DFT results

Ga2MoSe6 (P63/mmc)
functional: r2SCAN+rVV10
magnetization M: 0.00 μB/atom

Ba7Nb(BO3)6 (#148)
functional: r²SCAN
magnetization M: 0.03 μB/atom

SrInAs (#129)
functional: r2SCAN+rVV10
magnetization M: 0.00 μB/atom

CoGa3 (P42/mnm)
functional: vdW-DF2
magnetization M: 0.00 μB/atom

strontium hydride (SrH2) (#129)
functional: r²SCAN
magnetization M: 0.00 μB/atom

RbGdO2 (11-20) surface (#166), film 7.0 angstroms in thickness
functional: r²SCAN
magnetization M: 1.75 μB/atom

Ba2AgO3 (#63)
functional: r²SCAN
magnetization M: 0.00 μB/atom

NiCo (Pm-3m)
functional: LDA (VWN)
magnetization M: 1.12 μB/atom
measured: NiCo (alloy, Fm-3m): saturation moment per atom 1.235 μB (magnetic induction)

TlPuO3 (#227)
functional: r2SCAN+U
magnetization M: 0.60 μB/atom

LiCu3Mn5O12 (I212121)
functional: HSE06
remark: the magnetic order is undecided
magnetization M: 0.71 μB/atom

Mn2CoAl (#216), [110], [001] shear strain component = +4.5%
functional: PBEsol+SOC
remark: doubtful: the result may owe much to the strain of another method's geometry
magnetization M: 1.76 μB/atom
measured: unstrained Mn2CoAl (F-43m): saturation moment per atom 0.5 μB (polycrystal, 5 K, SQUID magnetometry)

Cu4O3 (I41/amd)
functional: vdW-DF2
remark: in its own antiferromagnetic order
magnetization M: 0.00 μB/atom

Sr5AuAs2O (Cmc21)
functional: r2SCAN+rVV10
magnetization M: 0.05 μB/atom

Rb2K3OsO6 (#12)
functional: r²SCAN
magnetization M: 0.00 μB/atom

Co5Al7 (Amm2), +3% shear strain between [100] and [010]
functional: GAM
magnetization M: 0.32 μB/atom

Sc4Mg3Pd (#123)
functional: r²SCAN
magnetization M: 0.00 μB/atom

Hf4TiN5 (#166)
functional: r²SCAN
magnetization M: 0.00 μB/atom

Cs3Pd2Br7 (#139)
functional: r2SCAN+rVV10
magnetization M: 0.00 μB/atom

Fe5Si (Cmmm), (010) surface, 11.8 Å film
functional: PBEsol
magnetization M: 1.51 μB/atom

Mn2Al3 (#2)
functional: r²SCAN
magnetization M: 0.00 μB/atom

CsMnTc2O8 (#12)
functional: r²SCAN
magnetization M: 0.33 μB/atom

Ac4NiGa3O12 (#139)
functional: r2SCAN+U
magnetization M: 0.00 μB/atom

Cd2PtPuO6 (#12)
functional: r²SCAN
magnetization M: 0.00 μB/atom

Fe3Co4 (#139)
functional: r²SCAN
magnetization M: 2.29 μB/atom